DFT results

Crystal; Space group; Case; observed; Theory; Remark; Result
monoclinic C₂₂H₁₇As; P2₁; -; -; r2SCAN+rVV10; -; "energy above hull 193 meV/atom; cohesive energy 5.25 eV/atom; density 1.52 g/cm³"
tetragonal SrCu₂O₄; I4₁/a; v_Cu defect; -; r2SCAN with HSE06 band edges; further charges may be stable; emission width at 300 K (electron capture at charge +2) 0.23 eV
rhombohedral Ga₂S₃; R-3m; -; Ga2S3 (Cc): density 3.65 g/cm³ (298 K), cohesive energy 3.92 eV per atom (heats of formation); r2SCAN+rVV10; -; "density 4.15 g/cm³; energy above competing phases 144 meV/atom; cohesive energy 3.73 eV/atom"
TiAu4; I4/m; -; -; r²SCAN; -; energy of formation -0.31 eV/atom
orthorhombic Y₂PtCuAl₄; Amm2; -; -; r²SCAN; -; energy of formation -0.80 eV/atom
pekovite (SrSi₂B₂O₈); -; -; -; r²SCAN; -; "electrons per atom (filled shells, Si 3p) 0.9; band centre from the valence band top (filled shells, Si 3p) -4.88 eV; electrons per atom (filled shells, B 2p) 1.1; band centre from the valence band top (filled shells, B 2p) -5.56 eV; electrons per atom (filled shells, O 2p) 5.1; band centre from the valence band top (filled shells, O 2p) -2.95 eV"
defect chalcopyrite HgAl₂Se₄; -; temperature: 300 K; -; r²SCAN; -; "median free path (heat carriers) 110 nm; median speed (heat carriers) 1.8 km/s; median lifetime (heat carriers) 47 ps"
orthorhombic La₃RhSn₂; Pnma; -; -; HSE; -; computed band gap with spin-orbit coupling 0.00 eV
tetragonal Y₅In₄Ga; P4/mmm; -; -; r²SCAN; -; "interband ε2 (0.5 eV) 21; interband ε2 (0.75 eV) 29; interband ε2 (1 eV) 36; interband ε2 (1.25 eV) 39; interband ε2 (1.5 eV) 32; interband ε2 (2 eV) 26"
cubic Sc₂RhIr; Fm-3m; -; -; r²SCAN; -; bulk modulus 166 GPa
rhombohedral Ti₆NO; R-3; -; -; SevenNet-l3i5 (machine-learned potential); -; "shear modulus (Hill average) 47.96 GPa; Young's modulus (Hill average) 125.2 GPa; elastic constant C11 151.0 GPa; elastic constant C12 71.30 GPa; elastic constant C13 78.92 GPa; elastic constant C33 221.2 GPa"
RuN2; Pnnm; -; -; r²SCAN; -; resistivity times mean free path along worst axis 18.5 ×10⁻¹⁶ Ω m²
GeTeSe; P21/m; -; -; r2SCAN+rVV10; -; "mean phonon frequency 118 cm-1; Debye temperature of the mean phonon frequency 227 K; widest phonon gap 0 cm-1; zero point energy 22.0 meV/atom; isochoric specific heat at 298 K 0.259 J/(g K)"
cubic Cs₃TeO₄F; P-43m; -; -; r2SCAN+rVV10; -; bulk modulus 27 GPa
tetragonal CaCu₂Zn₄; I4/mmm; -; -; r²SCAN; -; "width of hyperbolic range 0.00 eV; mean interband ε2 from 800 to 2500 nm 48"
tetragonal W₈Al₃B; P422; -; -; r²SCAN; -; lowest optical phonon at the zone centre (negative if imaginary) 82.90 cm⁻¹
cubic Y₂O₃; Ia-3; Si_Y–Oᵢ pair; -; HSE; "the host may rearrange around Si_Y–O_i(+3); shallow levels aren't counted"; highest stable charge 3 e
orthorhombic LuMnSi; Pnma; -; volume 17.65 Å³/atom (diffraction); r²SCAN; -; volume 17.9 Å³/atom
PdF4; Fdd2; +2.4% biaxial strain in the (001) plane; -; r2SCAN+D3(BJ)-ATM; -; lowest optical phonon at the zone centre (negative if imaginary) 61.30 cm⁻¹
tetragonal Cs₃LaI₆; P4₂/m; -; -; r2SCAN+rVV10; -; volume 48.0 Å³/atom
La2Mn12GaGe11; Cm; -; -; r²SCAN; -; volume 16.6 Å³/atom
hexagonal AuInS₂; P6₃/mmc; free carriers (electrons); -; HSE06 + spin-orbit coupling; -; "Seebeck coefficient at 600 K (doping 1e+18 per cm³) -433 μV/K; Seebeck coefficient at 600 K (doping 1e+19 per cm³) -251 μV/K; Seebeck coefficient at 600 K (doping 1e+20 per cm³) -135 μV/K"
monoclinic Zn₂WO₄; C2/c; -; -; r2SCAN+U; -; isochoric specific heat at 298 K 0.362 J/(g K)
rhombohedral Cs₂SnS₂O₈; R-3m; -; -; r²SCAN; -; mean electron mass 1.18 m_e